1. Hf4InGeN2 [P-6m2]: PET-OMat-S (machine-learned potential) V/N 16.2 Å3/atom
2. VInSbF6 [P3], +1% biaxial strain in the (0001) plane: rVV10 V/N 16.5 Å3/atom
3. Y5Ni2Pd [I4/mcm]: r2SCAN V/N 23.3 Å3/atom
4. C8H8Cl2O6 [P2_1/c]: r2SCAN+rVV10 V/N 10.3 Å3/atom; vs experiment: volume 11.04 Å³/atom (150 K, diffraction)
5. MoRh6Ga [P4/mmm]: r2SCAN V/N 13.9 Å3/atom
6. SnSi23O48 [C2]: r2SCAN V/N 12.8 Å3/atom
7. MnNiIr2 [I4/mmm]: r2SCAN V/N 13.1 Å3/atom
8. ordered In0.5Ga0.5AlBSb3 [Cm]: HISS V/N 25.9 Å3/atom
9. Ag2InAsS4 [C2]: PBEsol V/N 23.8 Å3/atom
10. RbZnP [P63/mmc]: WC V/N 25.5 Å3/atom
11. ScZr3P2 [I4mm]: r2SCAN V/N 18.5 Å3/atom
12. MgZrCu [P-62m]: r2SCAN V/N 18.1 Å3/atom
13. Zr2Cu3In2 [R-3m]: PBEsol V/N 18.0 Å3/atom
14. Ag2CdGeTe4 [I-4]: r2SCAN V/N 32.3 Å3/atom
15. Sr4PdCuZn2 [P-62m]: PBEsol V/N 31.8 Å3/atom
16. CeRu4P12 [Im-3]: r2SCAN+rVV10 V/N 15.3 Å3/atom
17. FeNi7B4 [Cmm2]: PBEsol V/N 8.5 Å3/atom
18. PoAl2S4 [I4/m]: r2SCAN V/N 24.8 Å3/atom
19. La2NiSi3 [Pmm2]: r2SCAN V/N 21.0 Å3/atom
20. OsHCl6 [P-1]: r2SCAN+rVV10 V/N 22.2 Å3/atom
21. K3La2PaSe6 [C2/m]: r2SCAN+rVV10 V/N 31.0 Å3/atom
22. YAu3 [Fm-3m]: r2SCAN V/N 20.1 Å3/atom
23. LaYAl2O6 [Pmc2_1]: r2SCAN V/N 10.6 Å3/atom
24. Ru3Ge [Fm-3m]: SCAN+rVV10 (remark: doubtful) V/N 13.8 Å3/atom